DFT results

| Formula | Symmetry | Case | Functional | Remark | Result | measured |
|---|---|---|---|---|---|---|
| La5Ni2Sn | I4/mcm | - | r²SCAN | - | La 5d partial density of states at the Fermi level per eV per La atom 0.91; La 4f partial density of states at the Fermi level per eV per La atom 0.092; Ni 3d partial density of states at the Fermi level per eV per Ni atom 0.34; Sn 5s partial density of states at the Fermi level per eV per Sn atom 0.030; Sn 5p partial density of states at the Fermi level per eV per Sn atom 0.29 | - |
| CaLaAuIn | F-43m | - | r²SCAN | metallic, and in good metals electrons carry most of the heat | κe (Wiedemann–Franz, 300 K) 14 W/m-K; B/G ratio 3.12; vl 3.23 km s⁻¹; speed of sound (transverse waves) 1.53 km s⁻¹; mean acoustic wave velocity 1.72 km s⁻¹; TD 170 K; κph,min 0.38 W/m-K | - |
| MgAuZn4 | F-43m | - | r²SCAN | - | average Bader charge of Mg 1.60 e; average Bader charge of Au -1.03 e; average Bader charge of Zn -0.14 e | - |
| NiPd5Cu2 | Pbam | - | r²SCAN | - | Ni 3d partial density of states at the Fermi level per eV per Ni atom 0.72; Pd 4d partial density of states at the Fermi level per eV per Pd atom 0.65; Cu 3d partial density of states at the Fermi level per eV per Cu atom 0.18 | - |
| MgZn2P2 | P42/nmc | - | r2SCAN+rVV10 | - | mass density 3.77 g cm⁻³; energy above the lowest-energy combination of other phases 43 meV/atom; cohesion energy 2.89 eV per atom | - |
| Ba3AlP3 | Cmce | - | r2SCAN+rVV10 | - | convex hull distance ΔE_hull 0.0 meV/atom; cohesion energy 4.26 eV per atom; mass density 4.17 g cm⁻³ | - |
| CoSn2 | I4/mcm | uniaxially strained by -3% along [110] | MS2 | - | D(E) averaged from about 0.2 eV below to about 0.2 eV above EF 0.463 states/eV per atom | - |
| Tl3InCr2Se6 | C2/m | - | r2SCAN+rVV10 | - | magnetic polarization J 0.24 T; spin polarisation at the Fermi level 62 % | - |
| PaNpZr2N4 | P2/m | - | r²SCAN | - | NN Zr–N separation 2.28 Å; NN Pa–N separation 2.43 Å; NN Np–N separation 2.47 Å | - |
| YAuZn2 | Cmcm | - | r²SCAN | - | second-order elastic constant C44 34.4 GPa; second-order elastic constant C55 52.7 GPa; second-order elastic constant C66 19.5 GPa | - |
| Ba2MnZn2As2O2 | I4/mmm | - | r²SCAN | - | elastic compliance sum S11 + S12 at 0 K 6.10 1/TPa; S13 at 0 K -2.94 1/TPa; S33 at 0 K 15.6 1/TPa | - |
| Sr2Ag2ZrS5 | C2/m | - | r2SCAN with spin–orbit coupling | The undoped crystal's own electrons and holes change the coefficient by 10 μV/K or more up to 10¹⁸ per cm³ at 600 K and up to 10¹⁹ at 900 K, and the second set's often at heavier doping and lower temperature too. Those values, of which some even have their sign reversed, hang on the gap, and on giving electrons and holes the same relaxation time. r2SCAN usually makes a gap too narrow. HSE06 gives these bands a gap of 1.16 eV | intrinsic carrier concentration ni at T = 300 K 1.4e+14 per cm³; intrinsic carrier concentration ni at T = 600 K 1.7e+17 per cm³; intrinsic carrier concentration ni at T = 900 K 2.5e+18 per cm³ | - |
| ZnGa14Sn | P4/mmm | - | r²SCAN | - | bandwidth of hyperbolic dispersion 0.00 eV; average interband ε₂ between 800 and 2500 nm 67 | - |
| Sc5O4 | P-3m1 | - | r²SCAN | - | calculated energy gap 0.00 eV | - |
| Sn3Ge12Pb | P3m1 | -0.5% uniaxial strain along [11-20] | GGA-PBEsol | - | atomic volume 26.0 Å^3/atom | - |
| Y2MgIn | P4/mmm | - | r²SCAN | - | atomic volume 26.9 Å^3/atom | - |
| Na2PaNpTe4 | P2/m | - | r2SCAN+rVV10 | - | total DOS at the Fermi energy calculated with SOC 0.35 per eV per atom | - |
| Ti2ZnN MAX phase | - | - | r²SCAN | - | vib. free energy (50 K) 57 meV/atom; vib. free energy (100 K) 55 meV/atom; vib. free energy (200 K) 44 meV/atom; vib. free energy (298 K) 24 meV/atom; vib. free energy (600 K) -73 meV/atom; vib. free energy (1000 K) -258 meV/atom | - |
| rutile MnF2 | - | - | GGA-PBE | - | longitudinal wave velocity vl 5.62 km s⁻¹; shear sound velocity 2.67 km s⁻¹; TD 366 K | longitudinal speed of sound 5.738 km/s (rutile, 298 K, isotropic Hill average from single-crystal elastic constants, resonance), transverse speed of sound 2.802 km/s (rutile, 298 K, isotropic Hill average from single-crystal elastic constants, ultrasonic pulse), Debye temperature 393 K (from elastic constants) |
| RbMgTlF4 | I4mm | cell parameters taken from KMgTlF4 | GGA-PBEsol | - | lowest ω_opt(Γ) (< 0 if imaginary) 58.08 cm⁻¹; orientationally averaged electronic relative permittivity εr,∞ 2.858; directionally averaged long-wavelength refractive index 1.691; optical birefringence (extraordinary minus ordinary) -0.054 | - |
| BaPdIn4 | Cmcm | - | r²SCAN | - | R(450 nm) 62 %; R(550 nm) 68 %; R(633 nm) 72 %; R(650 nm) 72 % | - |
| PtSn | Pnma | - | r²SCAN | - | average Bader volume per Pt atom 21.6 Å^3; average Bader volume per Sn atom 17.5 Å^3 | - |
| CsIO3 | R3m | - | r²SCAN | - | electric field gradient Vzz at Cs 1.10 ×10²¹ V/m²; cesium electric field gradient (EFG) asymmetry parameter 0.00; magnitude of CQ(Cs) 0.091 MHz; highest Cs NQR frequency 0.020 MHz; electric field gradient Vzz at I -52.5 ×10²¹ V/m²; iodine electric field gradient (EFG) asymmetry parameter 0.00 | - |
| Al0.75Ir0.25F3 | R-3c | random alloy | r²SCAN | - | average first-neighbour Al–F interatomic distance 1.81 Å; average first-neighbour Ir–F interatomic distance 2.00 Å | - |
| Na2UO4 | Pbam | - | r2SCAN, of the electrons alone, at long wavelengths | - | birefringence Δn 0.471; index of refraction 1.892 | - |
| La5CoRe3O16 | P-1 | - | r2SCAN+U | - | me* (DOS) 7.8 m_e; CB effective density of states at 300 K 5.5e+20 per cm³; energy difference from the first conduction band to the next with the same spin 0.00 eV; energy separation to the opposite-spin conduction band minimum 0.04 eV; effective hole mass 7.9 m_e; hole DOS mass mdh 3.7 m_e | - |
| Cu2Al2SeS3 | C2 | Al on Cu's site | r2SCAN with HSE06 band edges | - | ZPL energy for hole capture by the 0 charge state 1.52 eV; Franck–Condon relaxation energy on hole trapping by the 0 charge state 0.76 eV; average phonon energy for hole capture in charge state 0 28 meV; classical hole capture barrier (q = 0) 0.19 eV; luminescence band maximum for radiative capture of a hole by the defect with charge 0 0.76 eV; emission FWHM at 300 K for hole capture in charge state 0 0.49 eV | - |
| BaSrGaGeN | P21/m | absolute temperature 600 K | r2SCAN+rVV10 | - | 50% thermal conductivity accumulation frequency 44 cm⁻¹; 90% thermal conductivity accumulation frequency 96 cm⁻¹ | - |
| LiTlY2S4 | Cmcm | - | r²SCAN | - | electric field gradient Vzz at Li -0.048 ×10²¹ V/m²; lithium electric field gradient (EFG) asymmetry parameter 0.15; magnitude of CQ(Li) 0.046 MHz; highest Li NQR frequency 0.023 MHz; electric field gradient Vzz at Tl 10.3 ×10²¹ V/m²; thallium electric field gradient (EFG) asymmetry parameter 0.36 | - |
| CaAl2O4 | P21/m | uniaxially strained by -1.2% along [100] | r²SCAN | - | calculated minimum direct band gap 5.869 eV | - |
| ScAuGaAl4 | P4/mmm | - | HSEsol+SOC | - | atomic volume 17.4 Å^3/atom | - |
| WTiZr2S8 | C2/m | - | r2SCAN+D3(BJ)-ATM | - | atomic volume 20.8 Å^3/atom | - |